{"compound": "tetragonal TiPtAl5", "space_group": "P4/mmm", "system": "point defect Ge(Al) (12-fold site), sublattice concentration 1/20", "method": "PET-OMat-S (machine-learned potential)", "substitution energy [eV]": 0.63}
{"compound": "monoclinic ordered CdGeAs1.5P0.5", "space_group": "C2", "method": "r2SCAN + spin-orbit coupling", "remark": "The undoped crystal's own electrons and holes change the coefficient by 10 μV/K or more up to 10¹⁸ per cm³ at 600 K and up to 10¹⁹ at 900 K, and the second set's often at heavier doping and lower temperature too. Those values hang on the gap, and on giving electrons and holes the same relaxation time. r2SCAN usually makes a gap too narrow. HSE06 gives these bands a gap of 0.83 eV", "undoped conductivity over relaxation time (third, 300 K) [×10¹⁸ per Ω m s]": 0.00015, "undoped conductivity over relaxation time (third, 600 K) [×10¹⁸ per Ω m s]": 0.031, "undoped conductivity over relaxation time (third, 900 K) [×10¹⁸ per Ω m s]": 0.24}
{"compound": "monoclinic RbAgBeBr4", "space_group": "P2_1/m", "method": "r2SCAN+rVV10", "distance to the next valence band [eV]": 0.16}
{"compound": "tetragonal Ca2Ge2Sb", "space_group": "P4/mbm", "method": "r2SCAN+rVV10", "interband ε2 (0.5 eV)": 44, "interband ε2 (0.75 eV)": 19, "interband ε2 (1 eV)": 19, "interband ε2 (1.25 eV)": 28, "interband ε2 (1.5 eV)": 33, "interband ε2 (2 eV)": 25}
{"compound": "tetragonal U2RuGa8", "space_group": "P4/mmm", "system": "uniaxially strained by +2.4% along [001]", "measured": "unstrained U2RuGa8 (P4/mmm): volume 18.53 Å³/atom (diffraction)", "method": "HSE06", "remark": "not the ground state; doubtful", "volume [Å³ per atom]": 19.1}
{"compound": "Bi2Mg4O9", "space_group": "P-3c1", "method": "r²SCAN", "remark": "without LO-TO splitting", "highest zone-center phonon frequency [cm⁻¹]": 646}
{"compound": "monoclinic K2UNpS6", "space_group": "P2_1/c", "method": "r2SCAN+rVV10", "sizes of spin moments (with spin-orbit coupling, U) [μB]": 0.16, "sizes of spin moments (with spin-orbit coupling, Np) [μB]": 2.68, "net spin moment (with spin-orbit coupling) [μB per formula unit]": 2.84}
{"compound": "orthorhombic AuInTe2", "space_group": "Ibam", "method": "r2SCAN+rVV10", "density [g/cm³]": 7.49, "energy above competing phases [meV/atom]": 9, "cohesive energy [eV/atom]": 3.14}